Calculated properties

We ran r2SCAN on CuAu3Al in Cmcm and found that its total DOS at the Fermi energy calculated with SOC is 0.27 per eV per atom.
We ran r²SCAN+rVV10 with HSE06 band edges on Sn on In's site in InBr3 in R-3 (in the growth that favours it most) and found that its formation energy with the Fermi level at midgap is 0.66 eV.
We ran r2SCAN on the FePt2Zn (001) surface in P4/mmm (outermost layer a half-occupied layer of Zn, subsurface Pt) and found that its direction-averaged surface stress (tensile positive) is 1.3 N/m.
When hexagonal palladium silicide is calculated with r2SCAN, the direction-averaged coefficient of linear thermal expansion (CLTE) at 300 K is 13.4 ppm/°C, the αL (full QHA, 300 K) is 15.2 ppm/°C, the average Gruneisen parameter at 300 K is 2.73, the thermal pressure coefficient at 300 K is 7.4 MPa/K, the ZPE-induced relative change in equilibrium volume is 0.47 % of volume and the V(300 K) is 14.30 Å3/atom. In experiments on it, the linear thermal expansion coefficient is 15.5 10⁻⁶/K and the volume is 13.94 Å³/atom (diffraction).
When Sc5VRu6 in Cmmm is calculated with r2SCAN, the real part of the relative permittivity at 633 nm is 4.8 and the dielectric loss factor ε″ at 633 nm wavelength is 23.
When Pb3HfO8 in C2/c is calculated with r2SCAN (remark: no self-trapped carrier was found), the self-trapping energy EST for electrons is 0.00 eV.
When vanadium(III) metaphosphate (VP3O9) in P212121 is calculated with HSE06, the largest sphere-integrated V moment magnitude is 1.56 μ_B.
We ran r2SCAN on Y3PtCu3 in Imm2 and found that its 400–700 nm absorption cross section per volume of a sphere in water in the small-particle limit is 24 μm²/μm³ and its 700–1350 nm absorption cross section per volume of a sphere in water in the small-particle limit is 4.8 μm²/μm³.